First-principles data

r²SCAN run on GaAl2N3 (Imm2) finished: lowest zone-centre optic mode frequency (negative when imaginary) = 214.3 cm⁻¹, κ_l,avg (300 K) = 115.3 W/m-K, average κ_L at 300 K (isotopically pure) = 121.1 W/m-K
r²SCAN run on AlInSbBi (Pmm2), -2.4% biaxial strain in the (010) plane, other dimensions held finished: lowest zone-centre optic mode frequency (negative when imaginary) = 30.00 cm⁻¹
PET-MAD-S 1.6 (machine-learned potential) run on PbCdSe2 (R-3m) finished: lowest zone-centre optic mode frequency (negative when imaginary) = 55.77 cm⁻¹
PBEsol run on Tl2SnZn2Te4 (C2/m), on the lattice of Cs2SnZn2Te4 finished: lowest zone-centre optic mode frequency (negative when imaginary) = 12.12 cm⁻¹
PBEsol run on Fr2BaSrF6 (Fm-3m), +2% biaxial strain in the (111) plane, other dimensions held finished: lowest zone-centre optic mode frequency (negative when imaginary) = -62.03 cm⁻¹
HSE06 run on SrLaPt2Sb2 (P-3m1) finished: lowest zone-centre optic mode frequency (negative when imaginary) = 22.27 cm⁻¹
r²SCAN run on FrCsPb2F6 (Fm-3m), -2.4% biaxial strain in the (111) plane, other dimensions held finished: lowest zone-centre optic mode frequency (negative when imaginary) = -89.78 cm⁻¹
r²SCAN run on MoRh2Zn (P4/mmm) finished: lowest zone-centre optic mode frequency (negative when imaginary) = 137.2 cm⁻¹
r²SCAN run on AcSCl (F-43m), -0.5% biaxial strain in the (111) plane finished: lowest zone-centre optic mode frequency (negative when imaginary) = 151.3 cm⁻¹, mean clamped-ion dielectric constant = 4.336, n_avg (long-wavelength limit, mean over directions) = 2.082, Δn (n_e − n_o) = -0.001
rVV10 run on ReWSe3Te (P3m1) finished: lowest zone-centre optic mode frequency (negative when imaginary) = 19.20 cm⁻¹
PBEsol run on Hf4AuGa (I422) finished: lowest zone-centre optic mode frequency (negative when imaginary) = 72.97 cm⁻¹
r²SCAN run on SrPbCdO2Br2 (Cm) finished: lowest zone-centre optic mode frequency (negative when imaginary) = 59.07 cm⁻¹
HISS run on 4H-Ag, +1.2% uniaxial strain along [11-20] finished: lowest zone-centre optic mode frequency (negative when imaginary) = 43.46 cm⁻¹
GFN1-xTB (tight binding) run on rhombohedral Bi2Te3 (R-3m), +3% uniaxial strain along [11-20] finished: lowest zone-centre optic mode frequency (negative when imaginary) = 37.55 cm⁻¹
r²SCAN run on Li7TaO6 (R3), -2.4% biaxial strain in the (0001) plane finished: lowest zone-centre optic mode frequency (negative when imaginary) = 201.4 cm⁻¹, mean clamped-ion dielectric constant = 3.252, n_avg (long-wavelength limit, mean over directions) = 1.803, Δn (n_e − n_o) = 0.061
PET-MAD-S 1.6 (machine-learned potential) run on B4P2AsSb (R3m) finished: lowest zone-centre optic mode frequency (negative when imaginary) = 95.32 cm⁻¹
r²SCAN run on Ga2S2Te (I41md), -0.75% biaxial strain in the (110) plane finished: lowest zone-centre optic mode frequency (negative when imaginary) = 53.36 cm⁻¹, mean clamped-ion dielectric constant = 5.894, n_avg (long-wavelength limit, mean over directions) = 2.428
PET-OMat-S (machine-learned potential) run on Ta2VN3 (Ima2) finished: lowest zone-centre optic mode frequency (negative when imaginary) = 137.2 cm⁻¹
r2SCAN+rVV10 run on h-BN finished: lowest zone-centre optic mode frequency (negative when imaginary) = 52.25 cm⁻¹, κ_l,avg (300 K) = 227.7 W/m-K, κ_lat ⊥ c at 300 K = 338.5 W/m-K, average κ_L at 300 K (isotopically pure) = 283.8 W/m-K; vs measured: thermal conductivity = 0.2 W/(cm K) (hexagonal, ceramic, 293 K, hot-pressed), thermal conductivity = 390 W/(m K) (polycrystal, in the basal plane, 295 K, steady state)
r²SCAN run on LaSO (I4/mmm) finished: lowest zone-centre optic mode frequency (negative when imaginary) = 85.47 cm⁻¹, κ_l,avg (300 K) = 9.185 W/m-K, κ_lat ⊥ c at 300 K = 12.03 W/m-K, lattice thermal conductivity in the c direction at 300 K = 3.490 W/m-K, average κ_L at 300 K (isotopically pure) = 9.225 W/m-K
PBEsol run on AuCd5 (P-62m) finished: lowest zone-centre optic mode frequency (negative when imaginary) = 59.37 cm⁻¹, e-ph resistivity at 300 K (I ∥ ab) = 7.315 uOhm cm, e-ph resistivity at 300 K (I ∥ c) = 5.068 uOhm cm, electron-phonon mass enhancement parameter λ = 0.266, electron MFP at 300 K = 22.21 nm
MACE-MPA-0 (machine-learned potential) run on IrIn6 (P4/mmm), at 1 GPa finished: lowest zone-centre optic mode frequency (negative when imaginary) = 30.34 cm⁻¹
PBEsol run on KRbLaYTe4 (P2/m), -0.8% biaxial strain in the (001) plane finished: lowest zone-centre optic mode frequency (negative when imaginary) = 44.71 cm⁻¹
r²SCAN run on Cd2Zn2STe3 (Pm), on the lattice of Hg2Zn2STe3 finished: lowest zone-centre optic mode frequency (negative when imaginary) = 25.36 cm⁻¹
HISS run on CaPtSiGe2 (I4mm), +1.2% biaxial strain in the (110) plane finished: lowest zone-centre optic mode frequency (negative when imaginary) = 106.9 cm⁻¹
r²SCAN run on CsVTe2 (C2/c) finished: lowest zone-centre optic mode frequency (negative when imaginary) = 28.00 cm⁻¹
PBEsol run on MgNi2Ga (P4/mmm) finished: lowest zone-centre optic mode frequency (negative when imaginary) = 155.4 cm⁻¹
HSE06+D3(BJ) run on Hf2TiS5Se (Cm), +4.5% uniaxial strain along [100], other dimensions held finished: lowest zone-centre optic mode frequency (negative when imaginary) = 51.12 cm⁻¹
PBEsol run on MoPtCu (P-6m2) finished: lowest zone-centre optic mode frequency (negative when imaginary) = 81.45 cm⁻¹
PET-MAD-S 1.6+D3(BJ) (machine-learned potential) run on La2YAlO6 (R-3) finished: lowest zone-centre optic mode frequency (negative when imaginary) = 76.03 cm⁻¹, κ_l,avg (300 K) = 1.851 W/m-K, κ_lat ⊥ c at 300 K = 1.905 W/m-K, lattice thermal conductivity in the c direction at 300 K = 1.741 W/m-K, average κ_L at 300 K (isotopically pure) = 1.851 W/m-K
LDA run on KO (P63/mmc) finished: lowest zone-centre optic mode frequency (negative when imaginary) = 78.23 cm⁻¹, mean clamped-ion dielectric constant = 2.772, n_avg (long-wavelength limit, mean over directions) = 1.665, Δn (n_e − n_o) = 0.059
r²SCAN run on HgZnSTe (I212121), +0.75% uniaxial strain along [001] finished: lowest zone-centre optic mode frequency (negative when imaginary) = 30.81 cm⁻¹, κ_l,avg (300 K) = 1.324 W/m-K, average κ_L at 300 K (isotopically pure) = 1.335 W/m-K